{"formula": "ZrMoGe2Si2", "sg": "C2/m", "xc": "PBEsol+DMFT", "Sommerfeld parameter γ [mJ/(mol K²)]": 4.458}
{"formula": "Ba2AuSe", "sg": "No. 59", "xc": "r²SCAN+rVV10", "E above hull [meV/atom]": 100, "energy of cohesion [eV atom⁻¹]": 4.22, "DOS at EF [per eV per atom]": 0.51, "γ_band [mJ/(mol K²)]": 4.80, "density [g/cc]": 6.33, "spin-orbit-corrected formation energy per atom [eV atom⁻¹]": -1.466}
{"formula": "RuIrZnGa", "sg": "No. 216", "xc": "r²SCAN", "E above hull [meV/atom]": 73, "energy of cohesion [eV atom⁻¹]": 4.70, "DOS at EF [per eV per atom]": 0.88, "γ_band [mJ/(mol K²)]": 8.32, "density [g/cc]": 13.16, "spin-orbit-corrected formation energy per atom [eV atom⁻¹]": -0.263}
{"formula": "Pd5AgBi2", "sg": "No. 139", "xc": "r²SCAN", "E above hull [meV/atom]": 79, "energy of cohesion [eV atom⁻¹]": 3.64, "DOS at EF [per eV per atom]": 0.38, "γ_band [mJ/(mol K²)]": 7.20, "density [g/cc]": 12.15, "spin-orbit-corrected formation energy per atom [eV atom⁻¹]": -0.099}
{"formula": "Pt4NiCu3", "sg": "P4/mmm", "case": "+1.5% uniaxial strain along [100]", "xc": "PBEsol+DMFT", "Sommerfeld parameter γ [mJ/(mol K²)]": 35.664}
{"formula": "BiCo2GaO5", "sg": "Pca21", "xc": "PET-OMat, harmonic, on a structure that the potential relaxed and DFT didn't", "MLIP ratio of the top to the bottom of the first phonon gap (1 if gapless)": 1.01, "EZP (ML potential) [meV/atom]": 55.5, "S_vib (298 K, MLIP) [J/(mol K)]": 217.8}
{"formula": "tetragonal platinum(II) sulfide (PtS)", "xc": "PET-OMAD-S (machine-learned potential)", "average linear thermal expansion coefficient at 300 K [ppm/K]": 7.713, "Gruneisen gamma at 300 K": 1.444, "Cp (300 K) [J/(mol K)]": 44.06, "entropy (298.15 K) [J/(mol K)]": 59.68, "lab value": "heat capacity 43.4 J/(mol K) (298.15 K, evaluated table of thermochemical data), standard entropy 55.1 J/(mol K) (cooperite, 298.15 K)"}
{"formula": "Ni2Pt5Cu2", "sg": "No. 12", "xc": "r²SCAN", "E above hull [meV/atom]": 61, "energy of cohesion [eV atom⁻¹]": 5.15, "DOS at EF [per eV per atom]": 1.04, "γ_band [mJ/(mol K²)]": 22.05, "density [g/cc]": 16.52, "spin-orbit-corrected formation energy per atom [eV atom⁻¹]": -0.085}
{"formula": "ScNiCuAl", "sg": "No. 216", "xc": "r²SCAN", "E above hull [meV/atom]": 20, "energy of cohesion [eV atom⁻¹]": 4.55, "DOS at EF [per eV per atom]": 0.55, "γ_band [mJ/(mol K²)]": 5.16, "density [g/cc]": 5.72}
{"formula": "La2NTeF", "sg": "No. 119", "xc": "r²SCAN", "heat capacity at constant volume (50 K) [J/(mol K)]": 40.5, "heat capacity at constant volume (100 K) [J/(mol K)]": 71.0, "heat capacity at constant volume (200 K) [J/(mol K)]": 100.5, "heat capacity at constant volume (298 K) [J/(mol K)]": 112.0, "heat capacity at constant volume (600 K) [J/(mol K)]": 121.0, "heat capacity at constant volume (1000 K) [J/(mol K)]": 123.5}
{"formula": "Mn7Pd9", "sg": "No. 139", "xc": "r²SCAN", "E above hull [meV/atom]": 0.0, "energy of cohesion [eV atom⁻¹]": 4.24, "DOS at EF [per eV per atom]": 0.25, "γ_band [mJ/(mol K²)]": 9.4, "density [g/cc]": 9.43}
{"formula": "Ni8Mg", "sg": "No. 139", "case": "lattice fixed to that of Ni8Al", "xc": "PBEsol+DMFT", "Sommerfeld parameter γ [mJ/(mol K²)]": 103.05}
{"formula": "scheelite-type NH4TcO4", "xc": "r²SCAN+rVV10", "vib. entropy (50 K) [J/(mol K)]": 23, "vib. entropy (100 K) [J/(mol K)]": 58, "vib. entropy (200 K) [J/(mol K)]": 123, "vib. entropy (298 K) [J/(mol K)]": 172, "vib. entropy (600 K) [J/(mol K)]": 281, "vib. entropy (1000 K) [J/(mol K)]": 378}
{"formula": "Sc2HfTiRu2Co2", "sg": "P4mm", "case": "+2.25% shear strain between [001] and [110]", "xc": "PBEsol+DMFT", "Sommerfeld parameter γ [mJ/(mol K²)]": 9.936}
{"formula": "Sr5Mg19Si12", "sg": "No. 189", "xc": "r²SCAN", "E above hull [meV/atom]": 0.0, "energy of cohesion [eV atom⁻¹]": 3.03, "DOS at EF [per eV per atom]": 0.06, "γ_band [mJ/(mol K²)]": 4.7, "density [g/cc]": 2.57}
{"formula": "Y4SnBi3", "sg": "Pm-3m", "xc": "r²SCAN+rVV10", "E above hull [meV/atom]": 58, "energy of cohesion [eV atom⁻¹]": 4.58, "DOS at EF [per eV per atom]": 0.28, "γ_band [mJ/(mol K²)]": 5.28, "density [g/cc]": 7.42, "spin-orbit-corrected formation energy per atom [eV atom⁻¹]": -1.015}
{"formula": "ordered ZrTa1.5Nb0.5N", "sg": "No. 99", "xc": "PBEsol+DMFT", "Sommerfeld parameter γ [mJ/(mol K²)]": 5.376}
{"formula": "orthorhombic copper germanium selenide (Cu2GeSe3)", "xc": "PET-OMAD-S (machine-learned potential)", "lowest Γ-point phonon frequency excluding acoustic modes (imaginary reported as negative) [cm⁻¹]": 51.62, "average linear thermal expansion coefficient at 300 K [ppm/K]": 8.289, "Gruneisen gamma at 300 K": 0.906, "Cp (300 K) [J/(mol K)]": 143.28, "entropy (298.15 K) [J/(mol K)]": 228.18, "lab value": "linear thermal expansion coefficient 8.4 10⁻⁶/K (300 K), heat capacity 148 J/(mol K) (300 K), standard entropy 223.4 J/(mol K) (298 K, EMF)"}
{"formula": "MgPd2Sb", "sg": "No. 225", "xc": "a learned potential, harmonic, on a structure that the potential relaxed and DFT didn't", "MLIP ratio of the top to the bottom of the first phonon gap (1 if gapless)": 1.36, "EZP (ML potential) [meV/atom]": 24.1, "S_vib (298 K, MLIP) [J/(mol K)]": 164.8}
{"formula": "TiPt5", "sg": "Cmmm", "xc": "PBEsol+DMFT", "Sommerfeld parameter γ [mJ/(mol K²)]": 11.844}
{"formula": "Ba6Pt2TlBi", "sg": "No. 38", "xc": "a learned potential, harmonic, on a structure that the potential relaxed and DFT didn't", "MLIP ratio of the top to the bottom of the first phonon gap (1 if gapless)": 1, "EZP (ML potential) [meV/atom]": 12.5, "S_vib (298 K, MLIP) [J/(mol K)]": 552}
{"formula": "V4MoMn", "sg": "No. 123", "xc": "r²SCAN", "E above hull [meV/atom]": 28, "energy of cohesion [eV atom⁻¹]": 4.69, "DOS at EF [per eV per atom]": 0.91, "γ_band [mJ/(mol K²)]": 12.84, "density [g/cc]": 7.32}
{"formula": "Sc2CrNi9", "sg": "No. 123", "case": "+1% strain applied along the [001] axis", "xc": "PBEsol+DMFT", "Sommerfeld parameter γ [mJ/(mol K²)]": 50.90}
{"formula": "Ho5Rh3", "sg": "No. 193", "xc": "r²SCAN", "E above hull [meV/atom]": 35, "DOS at EF [per eV per atom]": 0.67, "γ_band [mJ/(mol K²)]": 12.56, "density [g/cc]": 10.45, "total magnetization excluding 4f moments [μB per formula unit]": 0.57}